| crystal | space group | system | functional | remark | result |
|---|---|---|---|---|---|
| Y2Al | I4/mcm, #140 | - | HSE06 | - | theoretical energy band gap 0.00 eV |
| Sc2InAlN4 | P3m1 | - | SevenNet-l3i5 (machine-learned potential) | - | lowest zone-center optical phonon frequency (negative if imaginary) 77.26 cm-1 |
| Hg3ZrS2Cl6 | P21/c | - | r2SCAN and r2SCAN+rVV10 | - | static dielectric constant ε0 12.5 |
| PrSb5O12 | R-3m, #166 | - | r2SCAN | - | V/N 14.0 Å³/atom |
| Pt2In14Ga3O8F15 | R-3, #148 | - | r2SCAN | - | E_above_hull 0.0 meV per atom; cohesion energy 4.23 eV/atom; density 6.52 g/cm^3; SOC-corrected formation energy -2.099 eV/atom |
| Cs2PbI3Cl | Immm, #71 | - | r2SCAN+rVV10 | - | principal EFG component Vzz at the Cs site -1.67 ×10²¹ V/m²; ηQ(Cs) 0.35; abs(CQ) for Cs 0.138 MHz; highest-frequency Cs NQR line 0.029 MHz; principal EFG component Vzz at the Pb site 8.53 ×10²¹ V/m²; ηQ(Pb) 0.19 |
| Sc3Zn4Ge2 | P-62m | - | r2SCAN | - | real dielectric function ε1(633 nm) 11; imaginary part of the dielectric function at 633 nm 24 |
| Y2ScAuC | P4/mmm | - | r2SCAN | - | principal EFG component Vzz at the C site -0.96 ×10²¹ V/m²; ηQ(C) 0.00 |
| Y3AgAl3Ge2 | P-62m | (10-10) surface, 18.1 Å film | BEEF-vdW | - | N(E) within ~0.2 eV of EF 0.454 states/eV per atom |
| Ag2FeSnS4 | I-42m | - | r2SCAN | - | percent change in lattice parameter a per 1% change in volume 0.35; percentage lattice strain Δc/c at 1% volume dilatation 0.30 |
| La2Y2CSb2 | I4/mmm, #139 | - | r2SCAN+rVV10 | - | ε″ (interband, 0.5 eV) 39; ε″ (interband, 0.75 eV) 17; ε″ (interband, 1 eV) 10; ε″ (interband, 1.25 eV) 7.8; ε″ (interband, 1.5 eV) 7.0; ε″ (interband, 2 eV) 7.3 |
| Mg2HfO4 | Fd-3m | - | r2SCAN | - | n(Hf 5d) per atom summed over filled states 1.9; Hf 5d-band center vs. VBM (occupied states) -2.36 eV; n(O 2p) per atom summed over filled states 5.2; O 2p-band center vs. VBM (occupied states) -1.58 eV |
| (101)-oriented YMnRuSi2 surface | I-4m2, #119 | outermost layer half a layer of Y, subsurface Ru | r2SCAN | - | workfunction 3.65 eV |
| YTa2Ru3 | P4/mmm, #123 | - | r2SCAN | - | net magnetization 0.00 Bohr magnetons per atom |
| CsMn2GeI8 | C2/m | - | r2SCAN+U+rVV10 | - | DOS at the Fermi level (SOC included) 0.20 per eV per atom |
| VSbO4 | I41md, #109 | at T = 300 K | r2SCAN | - | median mean free path of heat-carrying phonons 99 nm; median velocity of the phonons responsible for heat conduction 4.1 km s⁻¹; median τph (heat carriers) 22 ps |
| CsKAu2 | P4/mmm | - | AM05 | - | energy relative to the composition-weighted average of CsAu and KAu in their Pm-3m forms 24.06 meV per atom |
| Na2MnGe2Se6 | I4/mcm, #140 | at T = 300 K | r2SCAN+rVV10 | - | lattice thermal conductivity (κl) along [100] 0.72 W/m·K; lattice thermal conductivity along the b axis 0.72 W/m·K; c-axis lattice thermal conductivity 1.5 W/m·K |
| Ti2VS2Se4 | P3m1, #156 | - | r2SCAN+D3(BJ) | - | ΔHf -1.09 eV/atom |
| FeCoPd4Ni10 | C2/m, #12 | uniaxial [010] strain of +0.5% | EAM (force field) | - | V/N 12.3 Å³/atom |
| Ba3Ge2P4 | C2/c, #15 | - | r2SCAN+rVV10 | - | n(Ba 5p) per atom summed over filled states 6.0; Ba 5p-band center vs. VBM (occupied states) -13.18 eV; n(Ge 4s) per atom summed over filled states 1.3; Ge 4s-band center vs. VBM (occupied states) -9.25 eV; n(Ge 4p) per atom summed over filled states 2.6; n(P 3p) per atom summed over filled states 4.3 |
| Ag2(SH)Cl | P4mm, #99 | - | HSE06 | - | theoretical energy band gap 2.29 eV |
| Fe(N2H5)2(SO4)2 | P-1, #2 | - | r2SCAN+U+rVV10 | One compound that might be among its lowest competing phases, Fe7S8 (from the Materials Project, space group P3_121, with 45 atoms in its primitive cell), went uncalculated, so the energy above the hull may be too low | E_above_hull 88 meV per atom |
| ordered Hf0.5Zr0.5O2 | Pc, #7 | W_Hf–Y_Hf pair, atomically ordered alloy | r2SCAN | some electrons of W_Hf–Y_Hf(-5) may be the host's own; W_Hf–Y_Hf(-5) may not be converged; some electrons of W_Hf(-4) may be the host's own | Eb (isolated defects minus complex) for (W_Hf-Y_Hf) (q = -5) formed from W_Hf (q = -4) + Y_Hf (q = -1) -0.24 eV |